DFT results

PET-MAD-S 1.6 (machine-learned potential) run on NbSiY in P4/nmm finished: volume = 21 Å³ per atom
r2SCAN with spin–orbit coupling run on Cu6MnSe8W in P-4m2 finished: magnetic anisotropy constant = -0.10 MJ/m³, magnetic anisotropy energy = -0.22 meV per magnetic atom, spin magnetisation = 0.10 T
r2SCAN+rVV10 run on film of tetragonal Ni3P(110) on cubic BaNbO3(100) finished: work of separation = 1.85 J/m², shortest distance across = 1.98 Å, contact potential = 2.50 eV
HSE06 run on C16H12N6O2 in P21/c finished: calculated band gap = 4.3 eV
r2SCAN run on BiLa3O6 in P21/m finished: density = 7.30 g/cm³, energy above competing phases = 32 meV/atom, cohesive energy = 6.19 eV/atom
r2SCAN+rVV10 run on Au2Bi8Rh in C2/m finished: electrons per atom (filled shells, Bi 6p) = 3.1, band centre from the Fermi level (filled shells, Bi 6p) = -2.91 eV
HSE06 run on B2F2O3Sn in P31m finished: calculated widest gap near the Fermi level = 5.802 eV, calculated gap between filled and empty levels = 5.802 eV [measured: band gap = 5.1 eV (powder, UV-vis reflectance)]
HSE06 run on HgCdO2 in C2/m, N on O's site (remark: The perfect crystal gains by a distortion that a defect or a carrier set off in another calculation, so it is probably unstable at 0 K, and these numbers are for the undistorted form) finished: zero phonon line (hole capture at charge -1) = 1.58 eV, relaxation energy (hole capture at charge -1) = 0.49 eV, mean phonon energy (hole capture at charge -1) = 40 meV, lower bound on the Huang Rhys factor (hole capture at charge -1) = 12.3, classical barrier to nonradiative capture (hole capture at charge -1) = 0.61 eV, emission peak if radiative (hole capture at charge -1) = 1.09 eV